Calculated properties

formula  symmetry  case  theory  result  experimental value
KPd₃Se₃  Imma  -  r2SCAN+rVV10  calculated density 5.89 g/cc; energy relative to competing phases 86 meV/atom; crystal binding energy relative to isolated atoms 3.73 eV/atom; D(E_F) 0.25 per eV per atom  -
Sm₃BiO₇  Amm2  -  r2SCAN, of the electrons alone, at long wavelengths  n 2.134; linear birefringence 0.031  -
AgNb₃Te₆  P6̄2m  treated as non-magnetic  r2SCAN+rVV10  calculated density 6.90 g/cc; crystal binding energy relative to isolated atoms 4.26 eV/atom; D(E_F) 0.773 per eV per atom  -
CuNiF₆  P1̄  element: Li  DFT (r2SCAN)  V_avg for Li intercalation 5.69 V; Li insertion capacity 110 mAh/g  -
YZnAsO  P4/nmm  temperature: 300  DFT-PBEsol  four-phonon scattering fraction for heat-carrying phonons at 300 K (BTE, PBEsol) 8 %; MFP above which phonons contribute half of κ_L at 300 K from the Boltzmann transport equation with PBEsol 12.9 nm  -
K₂MgSiS₄  I4̄  -  HSEsol  theoretical E_g 4.5 eV  -
LiC  Immm  -0.8% biaxial strain in the (001) plane  DFT-PBEsol  volume per atom 11 A^3/atom  unstrained LiC (Immm): volume = 11.99 Å³/atom (diffraction)
Ca3NSb  Pm-3m  -1% biaxial strain in the (111) plane  PET-OMAD-S (machine-learned potential)  isotropic average of the lattice thermal conductivity tensor at 300 K 6.336 W m⁻¹ K⁻¹; κ_ph(300 K) perpendicular to the c axis 6.501 W m⁻¹ K⁻¹; κ_L along the c axis at 300 K 6.008 W m⁻¹ K⁻¹; directionally averaged lattice thermal conductivity at 300 K without isotope scattering 6.443 W m⁻¹ K⁻¹  -
ordered Hf₀.₂₅Ti₀.₂₅Zr₀.₅O₂  I4̄2m  -  DFT-PBE  static relative permittivity 38  -
marcasite-type RuAs₂  Pnnm  +1% equibiaxial strain in (001)  DFT-PBEsol  theoretical smallest valence-to-conduction band gap at the same k-point 0.785 eV  -
defect chalcopyrite CdGa2Te4  I-4  -  DFT-PBEsol  hole eff. mass (directional harmonic avg.) 0.195 m0; Hill shear modulus 17.47 GPa; aggregate Young's modulus Y (VRH) 44.04 GPa; elastic constant C11 44.67 GPa; elastic constant C12 19.06 GPa  -
RbCoF4  P4/mmm  -  r2SCAN+U  calculated density 3.89 g/cc; energy relative to competing phases 24 meV/atom  -
hexagonal La₂O₂S  P3̄m1  -  PET-OMAD-S (machine-learned potential)  bulk modulus B 94 GPa  -
ordered In₀.₅Al₀.₅P₀.₇₅As₀.₂₅  P3m1  -  DFT-PBEsol  a-axis lattice constant 4.039 angstrom; c 13.29 angstrom; calculated density 3.992 g/cc; average nearest-neighbor distance 2.450 angstrom  -
Au3InBi2  P3m1  -  DFT-PBE  E_form -0.1 eV/atom  -
Be₂AlB₄  Immm  -  DFT (r2SCAN)  E_form 0.0 eV/atom  -